Compound, Space group, System, Theory, Result, experiment
CsPbBr2Cl, Pnma, -, "PBEsol, quasi-harmonic to first order, at constant pressure", heat capacity at constant pressure at 300 K by PBEsol 129.5 J/(mol K), -
AgReO4, Pnma, -, "a learned potential, harmonic, on a structure that the potential relaxed and DFT didn't", ratio of the lowest phonon gap's upper edge to its lower (1 if there is no gap) by a learned potential 1.6; zero-point energy by a learned potential 63.9 meV per atom; vibrational entropy at 298 K by a learned potential 177.6 J/(mol K), AgReO4 (I41/a): standard entropy 36.6 cal/(mol K) (298 K)
Pm2AuZn, P4/mmm, -, "PBEsol, harmonic", vibrational entropy at 298 K by PBEsol 197.2 J/(mol K); lowest phonon among the waves that double the cell (negative if imaginary) by PBEsol 19 cm⁻¹; highest phonon at Γ without the LO shift by PBEsol 124 cm⁻¹; mean phonon frequency by PBEsol 86 cm⁻¹; zero-point energy by PBEsol 16.1 meV per atom; ratio of the lowest phonon gap's upper edge to its lower (1 if there is no gap) by PBEsol 1, -
Rb4BaSrAg2, P3m1, -, "a learned potential, harmonic, on a structure that the potential relaxed and DFT didn't", ratio of the lowest phonon gap's upper edge to its lower (1 if there is no gap) by a learned potential 1.07; zero-point energy by a learned potential 11.1 meV per atom; vibrational entropy at 298 K by a learned potential 480.8 J/(mol K), -
L12 LaTl3, -, -, DFT (PBEsol), lowest optical phonon at the zone centre (negative if imaginary) 58.36 cm⁻¹; mean linear thermal expansion coefficient at 300 K 18.87 10⁻⁶/K; mean Grüneisen parameter at 300 K 2.043; heat capacity at constant pressure at 300 K 103.80 J/(mol K); entropy at 298.15 K 216.92 J/(mol K), -
TaIrSn, Pnma, element: Sn, "a learned potential, harmonic, on a structure that the potential relaxed and DFT didn't", ratio of the lowest phonon gap's upper edge to its lower (1 if there is no gap) by a learned potential 1.06; zero-point energy by a learned potential 24.9 meV per atom; vibrational entropy at 298 K by a learned potential 115.8 J/(mol K); mean frequency of Sn's vibrations by a learned potential 161 cm⁻¹; root-mean-square displacement of Sn along one axis at 298 K by a learned potential 0.073 Å, -
B2 ScAg, -, -, DFT (PBEsol), mean linear thermal expansion coefficient at 300 K 13.28 10⁻⁶/K; mean Grüneisen parameter at 300 K 1.746; heat capacity at constant pressure at 300 K 50.36 J/(mol K); entropy at 298.15 K 83.94 J/(mol K), -
3C-SiC, F-43m, at 8 GPa, PET-OMAD-S (machine-learned potential), mean linear thermal expansion coefficient at 300 K 1.892 10⁻⁶/K; mean Grüneisen parameter at 300 K 0.630; heat capacity at constant pressure at 300 K 26.50 J/(mol K); entropy at 298.15 K 16.802 J/(mol K), "SiC (phase not stated) at ambient pressure: Grüneisen parameter 0.76 (300 K); SiC (β, F-43m) at ambient pressure: linear thermal expansion coefficient 4.7 10⁻⁶/K, heat capacity 26.8 J/(mol K) (298.15 K); SiC (β, cubic, F-43m) at ambient pressure: standard entropy 16.61 J/(mol K) (298 K)"
CdO, Fm-3m, -, DFT (PBEsol), mean linear thermal expansion coefficient at 300 K 12.68 10⁻⁶/K; mean Grüneisen parameter at 300 K 1.938; heat capacity at constant pressure at 300 K 45.82 J/(mol K); entropy at 298.15 K 57.72 J/(mol K), "linear thermal expansion coefficient 13.2 10⁻⁶/K (293 K), heat capacity 43.43 J/(mol K), standard entropy 54.8 J/(mol K) (298.15 K, evaluated compilation)"
NbP, P-6m2, -, "PET-MAD, harmonic (on a structure that the potential relaxed and DFT didn't)", ratio of the lowest phonon gap's upper edge to its lower (1 if there is no gap) by a learned potential 1.23; zero-point energy by a learned potential 47.7 meV per atom; vibrational entropy at 298 K by a learned potential 45.8 J/(mol K); harmonic heat capacity at 298 K by a learned potential 43.6 J/(mol K), -
Mn2CuGa, P4/nmm, -, "PET-OMat, harmonic (on a structure that the potential relaxed and DFT didn't)", ratio of the lowest phonon gap's upper edge to its lower (1 if there is no gap) by a learned potential 1; zero-point energy by a learned potential 30.1 meV per atom; vibrational entropy at 298 K by a learned potential 133.2 J/(mol K); harmonic heat capacity at 298 K by a learned potential 94.4 J/(mol K), -
rock-salt YS, Fm-3m, -, PET-OMAD-S (machine-learned potential), mean linear thermal expansion coefficient at 300 K 11.72 10⁻⁶/K; mean Grüneisen parameter at 300 K 1.817; heat capacity at constant pressure at 300 K 46.44 J/(mol K); entropy at 298.15 K 58.60 J/(mol K), -
TiOS, P213, -, PET-OMAD-S (machine-learned potential), lowest optical phonon at the zone centre (negative if imaginary) 162.2 cm⁻¹; mean linear thermal expansion coefficient at 300 K 7.349 10⁻⁶/K; mean Grüneisen parameter at 300 K 1.270; heat capacity at constant pressure at 300 K 61.68 J/(mol K); entropy at 298.15 K 58.98 J/(mol K), -
vacancy-ordered double perovskite Rb2PdBr6, Fm-3m, -, "self-consistent phonons (a learned potential corrected by r2SCAN+rVV10, on DFT's structure as the potential relaxed it when warm)", temperature from which it is stable by SCPH in a potential corrected to r2SCAN 0.0 K; static frequency of the softest mode that doubles the cell at 300 K by SCPH in a potential corrected to r2SCAN 25 cm⁻¹; static frequency of the lowest optical mode at Γ at 300 K by SCPH in a potential corrected to r2SCAN 32 cm⁻¹; lowest static frequency in the superlattice at 300 K by SCPH in a potential corrected to r2SCAN 23 cm⁻¹; vibrational entropy at 300 K by SCPH in a potential corrected to r2SCAN 420.3 J/(mol K); vibrational free energy at 300 K by SCPH in a potential corrected to r2SCAN -65.9 meV per atom, -
ZrHfN2, R-3m, -, PET-OMAD-S (machine-learned potential), lowest optical phonon at the zone centre (negative if imaginary) 146.1 cm⁻¹; mean linear thermal expansion coefficient at 300 K 6.257 10⁻⁶/K; thermal expansion coefficient across the c axis at 300 K 8.898 10⁻⁶/K; thermal expansion coefficient along the c axis at 300 K 0.976 10⁻⁶/K; mean Grüneisen parameter at 300 K 1.690; heat capacity at constant pressure at 300 K 79.12 J/(mol K), -
defect chalcopyrite ZnAl2Se4, -, -, DFT (PBEsol), lowest optical phonon at the zone centre (negative if imaginary) 79.68 cm⁻¹; mean linear thermal expansion coefficient at 300 K 7.646 10⁻⁶/K; mean Grüneisen parameter at 300 K 0.610; heat capacity at constant pressure at 300 K 160.37 J/(mol K); entropy at 298.15 K 231.21 J/(mol K), -